Calculated properties

## orthorhombic ZnSiN₂
PBE results
b: 6.305 Å
cell length c: 5.069 Å
measured: a = 5.246, b = 6.28, c = 5.022 Å (powder XRD, on the paper's own axes)